BiNbO4 (bismuth niobate) (C2/c) by DFT-r2SCAN => electron mass (at 11° from a) 1.2 m_e, electron mass (at 11° from the normal to the ab plane) 1.4 m_e, electron mass (along b) 2.5 m_e
BiAl2SbO8 (Cmmm), at 300 K by DFT-r2SCAN => cubic forces at classical thermal displacements percent of harmonic 12, four phonon percent of heat carrying phonons scattering 3, tunnelling percent of conductivity 1
YFeO3 (yttrium orthoferrite) (C2/m) by r2SCAN+U => nearest neighbours (Fe–O) 1.94 Å, nearest neighbours (Y–O) 2.18 Å
BaEu2(PO4)2 (R-3m) by r2SCAN + SOC => spin magnetisation 0.94 T
Y6InSe5 (C2/m) by r2SCAN+rVV10 => reflectance (450 nm) 36 %, reflectance (550 nm) 39 %, reflectance (633 nm) 41 %, reflectance (650 nm) 41 %
Rh2In3Sb (I-4m2) by DFT-r2SCAN => volume 21 Å³ per atom
CuGeSi3As3 (Pmn2_1) by DFT-HSE06 => calculated least direct gap 0.97 eV, calculated band gap with spin-orbit coupling 0.57 eV
Li12PuN6 (R-3) by DFT-r2SCAN => mean electron mass 14.00 electron masses
ordered Mg2.75Zn2.25Cu (Cmmm) by DFT-r2SCAN => plasma frequency 5.85 eV, rms Fermi velocity 8.76 ×10⁵ m/s, resistivity times mean free path 13.5 ×10⁻¹⁶ Ω m², lowest plasma frequency 5.21 eV, highest plasma frequency 6.76 eV, resistivity times mean free path along best axis 10.8 ×10⁻¹⁶ Ω m²
zinc blende Si0.5Ge0.5 (F-43m), nearest-neighbor V(Ge)–V(Si) pair, an ordered alloy by DFT-HSE06 (remark: v_Ge–v_Si can rearrange into a lower defect; v_Ge(0) can rearrange into a lower defect) => binding energy (positive if they attract) (Fermi level at the valence band's top) 1.90 eV
ordered Mg0.8Cd0.2O (C2/m) by PET-MAD-S 1.6 (machine-learned potential) => lowest optical phonon at the zone centre (negative if imaginary) 139.5 cm⁻¹, mean lattice thermal conductivity at 300 K 7.344 W/(m K), mean lattice thermal conductivity at 300 K with a single isotope of each element 7.530 W/(m K)
Ce3Ga (Pm-3m), (111) surface, ending in Ce3Ga over Ce3Ga by DFT-r2SCAN => outer atoms move out from slab middle (Ga) -0.17 Å, outer atoms move out from slab middle (Ce) 0.01 Å
ZrGeAs (Pnma) by DFT-r2SCAN => resistivity times mean free path along worst axis 44.3 ×10⁻¹⁶ Ω m²
ordered CuGaSe0.5S1.5 (C2), N(S) center, site 2b at 0 0.24 0.5, in the growth that favours it most by r2SCAN with HSE06 band edges (remark: further charges may be stable) => formation energy with Fermi level at valence band top (charge 0) 2.23 eV, formation energy with Fermi level at valence band top (charge -1) 2.61 eV
N2SeS2O2 (C2/c) by r2SCAN+rVV10 => electron mass (at 5° from a) 1.8 m_e, electron mass (along b) 5.2 m_e, electron mass (at 5° from the normal to the ab plane) 14 m_e
Nb4Mo3Ni2 (P-3m1) by r2SCAN+SOC => density of states within about 0.2 eV of the Fermi level 1.060 states/eV per atom
CdTe (cadmium telluride), migration of the Au interstitial, zinc-blende, q = +1 by RPA+ on r2SCAN's orbitals (remark: this method missed its lab check) => migration barrier (in all three dimensions) 0.46 eV
Ag4Hg3Sn2Se9 (P1) by DD-RSH-CAM with spin-orbit coupling => calculated excess of the least direct gap over the band gap by DD-RSH-CAM 0.00 eV
RbBiGeS4 (P21/c) by DFT-r2SCAN => lattice constant a 6.658 Å, lattice constant b 6.904 Å, lattice constant c 18.065 Å, cell angle β 108.04 degrees
FeRuN4 (P2_12_12) by DFT-r2SCAN (remark: doubtful) => energy of formation 0.3 eV per atom
Y3MgPd12 (P4/mmm) by DFT-r2SCAN => colour CIELAB (L*) 76, colour CIELAB (a*) -4, colour CIELAB (b*) -7, colour CIELAB (C*) 8
BaGa4Se7 (BGSe) (Pc) by DFT-PBE => energy of formation -0.9 eV per atom
foordite tin niobate, -2.4% uniaxial strain along [100] by DFT-r2SCAN => hole mass (harmonic mean over directions) 0.894 m_e, energy relative to the unstrained cell 3.697 meV/atom, uniaxial stress, positive in tension -3.501 GPa
rock-salt MgS (Fm-3m) by r2SCAN+rVV10 => energy of formation -1.7 eV per atom [experiment: formation enthalpy -334 kJ/mol, or -1.73 eV/atom (293 K)]
Zr4C2SbSe (P-6m2) by DFT-r2SCAN => states at the Fermi level per eV per atom of its element (Zr 4d) 0.45, states at the Fermi level per eV per atom of its element (C 2p) 0.079, states at the Fermi level per eV per atom of its element (Sb 5s) 0.015, states at the Fermi level per eV per atom of its element (Sb 5p) 0.86, states at the Fermi level per eV per atom of its element (Se 4p) 0.041
InV7O18 (P1), temperature: 300 by Boltzmann equation in the hybrid HSE06 (remark: without scattering by spins) => lattice thermal conductivity in its worst direction at 300 K by the Boltzmann equation in HSE06 0.81 W/(m K), ratio of the best direction's lattice thermal conductivity to the worst's at 300 K by the Boltzmann equation in HSE06 1.33
a-Si11As6Se83 by r2SCAN+rVV10 (remark: a learned potential made the glass; its conductivities tend to be high) => Cahill-Pohl minimum thermal conductivity at 300 K 0.23 W/(m K), Cahill-Pohl minimum thermal conductivity at high temperature 0.24 W/(m K), longitudinal speed of sound 2.03 km/s, transverse speed of sound 1.08 km/s
YF3 (yttrium fluoride) (Cmcm) by DFT-r2SCAN => volume 12 Å³ per atom [experiment: YF3 (Pnma): volume 11.95 Å³/atom (diffraction)]
FeSb2F12 (P-1) by r2SCAN+U+rVV10 => field gradient Vzz (Fe) 20.3 ×10²¹ V/m², field gradient's asymmetry (Fe) 0.10, field gradient Vzz (Sb) 5.04 ×10²¹ V/m², field gradient's asymmetry (Sb) 0.26, quadrupole coupling size (Sb) 66.1 MHz, highest NQR line (Sb) 19.6 MHz
Bi3InSe6 (R3m) by DFT-HSE06 => calculated least direct gap 0.82 eV, calculated band gap with spin-orbit coupling 0.15 eV [experiment: Bi1.5In0.5Se3 (alloy, R-3m): band gap 0.6 eV (film, optical)]
La3GdHf4O14 (R-3m) by DFT-r2SCAN => energy above hull 1 meV/atom, cohesive energy 7.52 eV/atom, density 8.16 g/cm³, formation energy with spin-orbit coupling -3.832 eV/atom
YTiIrO6 (C2/c) by DFT-r2SCAN => gap slope with pressure -6.0 meV/GPa, calculated gap slope with log volume 0.97 eV, calculated least direct gap slope with log volume 0.84 eV, log moment slope with log volume 0.20, hydrostatic bulk modulus 162 GPa